With r²SCAN, we obtain for SnHgS2 [P-3m1] a mean atomic volume of 26.7 Å^3/atom.

Calculations on ScZn₂Ga [#63] with r²SCAN yield a CIELAB lightness of 77, a CIELAB a* of 3, a b* (CIELAB color) of 5 and a chroma C* of 6.

With GGA-PBEsol, we obtain for NbAu₅ [#65] (-1.6% [001] uniaxial strain) a calculated band-gap energy of 0.00 eV.

With rev-vdW-DF2, we obtain for HfSn₂PtS₈ [#156] a calculated band-gap energy of 0.68 eV.

Calculations on Ni₂SiTe₄ [#12] with r2SCAN+rVV10 yield a site magnetic moment (max.) of 0.54 μ_B, a magnetisation μ_0M of 0.00 T, a Fermi-level spin polarization magnitude of 0.00 % and an energy gain of the FM state over the most stable alternative spin configuration of -9 meV per magnetic atom.

With r²SCAN, we obtain for SrAg2S2 [P-3m1] a formation energy of -1.06 eV atom⁻¹.

Calculations on TiFePd₂ [#123] with r²SCAN yield a magnetisation μ_0M of 0.37 T and a spin polarization ratio at the Fermi level of -86 %.

With HSE06 with 17% exact exchange, we obtain for SrNi₄O₈ [#166] (share: 17) a HSE06 gap at a Fock exchange fraction of 17% of 1.04 eV.

In experiments on C4H4O2 (P21) at ambient pressure, the volume is 10.73 Å³/atom (262 K, diffraction). With rVV10, we obtain for C₄H₄O₂ [#4] (at 0.5 GPa) a mean atomic volume of 9.5 Å^3/atom.

Calculations on Cs₂CdH₂Br₆ [#12] with r2SCAN+rVV10 yield a formation energy of -1.12 eV atom⁻¹.

With r²SCAN, we obtain for CaBi(BO3)2 [R-3] an electric field gradient V_zz at O of -6.61 ×10²¹ V/m², an oxygen electric field gradient (EFG) asymmetry parameter of 0.95, a magnitude of e²qQ/h at the O site of 4.09 MHz and an O NQR frequency ν_NQR (highest line) of 1.09 MHz.

Calculations on a (112)-oriented ScCoNiSi₃ surface [#139] (treated as non-magnetic) with r²SCAN yield a specific surface energy of 1.90 J/m^2.

With r²SCAN, we obtain for NiGe₂ [#64] a calculated band-gap energy of 0.00 eV.

With r2SCAN + spin-orbit coupling, we obtain for Rh₂FeSi [#139] a magnetocrystalline anisotropy constant of -1.78 MJ/m³, a magnetocrystalline anisotropy energy of -0.57 meV per magnetic atom and a spin magnetization of 0.92 T.

With r2SCAN+rVV10, we obtain for NiSb(101̄0)/CuGaS₂(110) (remark: this method failed a lab check: work of separation) an ideal work of separation (W_sep) of 0.78 J/m^2.

With r²SCAN, we obtain for Zr₉Ni₂P₄ [#127] an electric field gradient V_zz at Ni of 0.67 ×10²¹ V/m², a nickel electric field gradient (EFG) asymmetry parameter of 0.10, a magnitude of e²qQ/h at the Ni site of 2.62 MHz, a Ni NQR frequency ν_NQR (highest line) of 1.31 MHz, an electric field gradient V_zz at P of 0.73 ×10²¹ V/m² and a phosphorus electric field gradient (EFG) asymmetry parameter of 0.59.

Calculations on C₁₄H₁₈ [#14] with r2SCAN+rVV10 yield a convex hull distance ΔE_hull of 247 meV per atom, a cohesive energy of 4.62 eV atom⁻¹ and a ρ of 1.21 g/cm3.

With r²SCAN, we obtain for CuZnF₅ [#15] a modulus of rigidity of 29.5 GPa, a Young modulus of 79.2 GPa, a Poisson ratio of 0.34, a ρ of 4.52 g/cm3, an inverse volume compressibility of 83.7 GPa and an elastic anisotropy index Aᵁ of 4.9.

With r2SCAN+U, we obtain for NaCoCrF₆ [#163] a T_C of 3.9 K, a MFA critical temperature T_c of 7.6 K, an asymptotic Curie temperature of 7.6 K, a width of the magnon spectrum of 2.7 meV, a spin wave stiffness D of 1.7 meV Å² and an exchange stiffness parameter of 0.04 pJ/m.

Calculations on Co₂UN₂ [#164] with r²SCAN (remark: the magnetic order is undecided) yield a magnetic moment per atom of 0.40 Bohr magnetons per atom.

With r²SCAN, we obtain for Zr₄MoIn₃ [#123] an interband ε_2 averaged over 800–2500 nm of 35.

With r²SCAN, we obtain for Ti₂Mn₂Ir₂GaAl [#21] a MFA critical temperature T_c of 638 K, an asymptotic Curie temperature of -821 K and a width of the magnon spectrum of 108 meV.

With r²SCAN, we obtain for Pu₅Pb₃ [#140] a total DOS at the Fermi energy calculated with SOC of 1.48 per eV per atom.

Calculations on Ba₂CuAuN [#123] with r2SCAN+rVV10 yield a CIELAB lightness of 59, a CIELAB a* of 10, a b* (CIELAB color) of 12 and a chroma C* of 15.